Computed values

Compound  Space group  Theory  Volume [Å³/atom]  experiment
half-Heusler ErNiBi  -  r2SCAN+rVV10  21  -
Cu₅Se₃  No. 59  r2SCAN+rVV10  17  -
Fe3RhIr  Cmcm  r2SCAN  13  -
BiCuW2O8  P-1  HSE06  13  BiCuW2O8 (P1): volume 13.12 Å³/atom (diffraction)